rock-salt LaN
functional: GGA-PBEsol
ΔHf: -1.36 eV atom⁻¹
expt.: formation enthalpy = -303 kJ/mol (298 K)

KLiCdTe2 (P3m1, trigonal)
functional: GGA-PBEsol
lowest zone-center optical phonon frequency (negative if imaginary): 44.97 cm-1

Sc6Ni2In (Immm)
functional: r²SCAN
ħω_p (intraband, unscreened): 1.44 eV
minimum unscreened ħω_p over polarizations: 1.29 eV
ħω of the lowest plasmon: 13.23 eV
−Re(ε)/Im(ε) at a wavelength of 633 nm: 0.15
total solar absorptance of an opaque surface: 44 %
visible light transmittance of a 10 nm film: 30 %

Sn4SbP2 (R-3m), 121Sb Mössbauer spectrum
functional: r2SCAN+rVV10
δ(Sb) relative to InSb: -0.38 mm/s
Sb quadrupole interaction eQV_zz: -3.63 mm/s
EFG tensor eigenvalue Vzz for Sb: 8.28 ×10²¹ V/m²
EFG asymmetry parameter η at the Sb site: 0.00

Ag6SnBi (P-6m2, hexagonal)
functional: r²SCAN
400–700 nm absorption cross section per volume of a sphere in water in the small-particle limit: 18 μm²/μm³
700–1350 nm absorption cross section per volume of a sphere in water in the small-particle limit: 2.9 μm²/μm³

BaCoN (Cmcm, orthorhombic), double counting: following, bands: r2scan, kelvin: 600
functional: r2SCAN+DMFT at 600 K
magnetic-ion character at the poorer band edge in DMFT, set to 0 if gapless or if a wide band determines the gap: 0.00 %

BaAl2Sb2O7 (R32), O vacancy, site 18f at -0.0 0.59 0.07
functional: r2SCAN with HSE06 band edges
number of unpaired electrons per defect of charge +2: 0.00
number of unpaired electrons per defect of charge +1: 1
number of unpaired electrons per defect of charge 0: 0.00
number of unpaired electrons per defect of charge -1: 1

SrScPt2Zn (I-4m2, tetragonal)
functional: r²SCAN
400–700 nm absorption cross section per volume of a sphere in water in the small-particle limit: 19 μm²/μm³
700–1350 nm absorption cross section per volume of a sphere in water in the small-particle limit: 7.8 μm²/μm³

Mg5TiSn2 (C222)
functional: MACE-MPA-0 (machine-learned potential)
lowest zone-center optical phonon frequency (negative if imaginary): 60.70 cm-1

W2MoAl (Ama2), Nb substituting for Mo, 1 in 8
functional: BEEF-vdW
DOS within ~0.4 eV of EF: 0.393 states/eV per atom

Mg5MnO6 (C2/m, monoclinic)
functional: r2SCAN+U
C11: 335 GPa
C12: 87.8 GPa
C13: 72.9 GPa
C22: 336 GPa
C23: 72.2 GPa
C33: 350 GPa

MgW2O7 (P21/m)
functional: r2SCANh
calculated band gap: 4.19 eV

fergusonite YNbO4, -1.5% equibiaxial strain in (010)
functional: GGA-PBEsol
atomic volume: 11.9 Å³/atom
expt.: unstrained YNbO4 (C2/c): volume = 12.36 Å³/atom (diffraction)

MgGa2SnN4 (I-42m, tetragonal)
functional: DFT-LDA
remark: doubtful: it includes the strain energy of another functional's geometry
ΔHf: -0.64 eV atom⁻¹

alpha-NaBH4 (F-43m, cubic)
functional: HSE
density: 1.114 g/cm³
average nearest-neighbor distance: 1.440 Å
lattice constant a: 6.088 Å
⟨d⟩ from the Na site to its 12 NNs: 2.543 Å
expt.: a = 6.148 Å (cubic F-43m, above 190 K); NaBH4 (face-centred cubic, Fm-3m): density = 1.074 g/cm³

BaGa(BO3)F2 (P6_3/m, hexagonal), mobile holes (h⁺)
functional: HSE06 with spin–orbit coupling
thermopower S with 1e+18 carriers/cm³ at 300 K: 769 uV/K
thermopower S with 1e+19 carriers/cm³ at 300 K: 571 uV/K
thermopower S with 1e+20 carriers/cm³ at 300 K: 372 uV/K
thermopower S with 1e+21 carriers/cm³ at 300 K: 176 uV/K

Pr2GeP (Cmcm, orthorhombic)
functional: HSE
atomic volume: 26.2 Å³/atom

BaGdAuS3 (Cmcm, orthorhombic)
functional: r²SCAN
electron effective mass m*: 1.20 m₀

Sc4GeAs2S (P2/m, monoclinic)
functional: r²SCAN
plasma frequency: 2.33 eV
root-mean-square Fermi velocity: 5.33 ×10⁵ m/s
bulk resistivity × electron mean free path: 52.2 ×10⁻¹⁶ Ω m²
minimum plasma frequency: 2.05 eV
highest plasma frequency ωp in any direction: 2.64 eV
resistivity–mean free path product along the best axis: 46.0 ×10⁻¹⁶ Ω m²

amorphous Hf62La25Zr13 oxynitride with 31% N
functional: r2SCAN+rVV10
remark: a learned potential made the glass; this method failed its lab check; its conductivities tend to be low
thermal conductivity (Allen-Feldman, 600 K): 0.882 W m-1 K-1

Ba2CaAuO6 (Fm-3m)
functional: r²SCAN
imaginary part of the interband dielectric function at 3 eV: 0.89
imaginary part of the interband dielectric function at 5 eV: 1.7

hexagonal Pd2Ge, -3% equibiaxial strain in (0001)
functional: r²SCAN
remark: without LO-TO splitting
highest Γ-point phonon frequency: 256 cm-1

HfO2 (Pca2_1, orthorhombic), V_O–Mg_Hf complex
functional: HSE
pair binding energy (Mg_Hf²⁻ + V_O²⁺ → (Mg_Hf–V_O)⁰, energy released on pairing): 1.59 eV
pair binding energy (Mg_Hf²⁻ + V_O⁺ → (Mg_Hf–V_O)⁻, energy released on pairing): 0.82 eV
pair binding energy (Mg_Hf²⁻ + V_O⁰ → (Mg_Hf–V_O)²⁻, energy released on pairing): 0.08 eV

BaGe2P2 (P42mc)
functional: r²SCAN
maximum longitudinal piezoelectric stress coefficient: 0.04 C m⁻²
effective d33 along the optimum direction: 0.6 pC/N
largest shear piezoelectric modulus d: 1.8 pC/N
hydrostatic charge coefficient dh (absolute value): 0.2 pC/N
longitudinal piezoelectric g constant maximised over direction: 3.9 mV m/N
maximum thickness-mode electromechanical coupling coefficient k_t²: 0.0 %